Calculated properties

crystal & symmetry & system & method & result & observed \\
\hline
Al3 P2 Sb1 & No. 119 & biaxially strained by +1.6% in the (001) plane, cell otherwise fixed & HSE06@PBE & calculated band gap 1.70 eV & - \\
Ag1 Te2 Y1 & No. 156 & - & r²SCAN+rVV10 & formation energy -1.05 eV/atom & - \\
α-tin monosulfide & - & - & DFT (r2SCAN) & volume 25.5 Å³/atom & volume 24.19 Å³/atom (diffraction) \\
Ba2ZnP2 & Ibam & - & r²SCAN+rVV10 & calculated least direct gap 1.00 eV & - \\
As1 Cd2 P3 & No. 7 & - & r²SCAN+rVV10 & volume 24.0 Å³/atom & - \\
F1 S1 Sb1 & No. 62 & - & DFT (r2SCAN) & volume 22.8 Å³/atom & - \\
Cs1 La1 O4 Ti1 & No. 62 & - & DFT (r2SCAN) & volume 16.8 Å³/atom & - \\
ilmenite-type lithium niobate & - & H$_{O}$, 1-in-24 replacement & DFT (PBEsol) & calculated widest gap near the Fermi level 2.880 eV; calculated gap between filled and empty levels 0.399 eV & undoped LiNbO3 (trigonal, R3c): band gap 4.2 eV (single crystal) \\
wurtzite AlN & P63mc & at 10 GPa & HSE06@PBE & calculated smallest direct gap 5.973 eV & AlN (2H, P63mc) at ambient pressure: band gap 6.2 eV (direct) \\
Li2 S4 Zn3 & No. 215 & - & DFT (PBE) & formation energy -0.97 eV/atom & - \\
F6 Fe2 V1 & No. 136 & - & DFT (r2SCAN) & density 4.22 g/cm³; energy above competing phases 50 meV/atom; cohesive energy 4.74 eV/atom & - \\
magnesium cyanamide & No. 166 & - & HSE06@PBE & calculated smallest direct gap 5.864 eV & - \\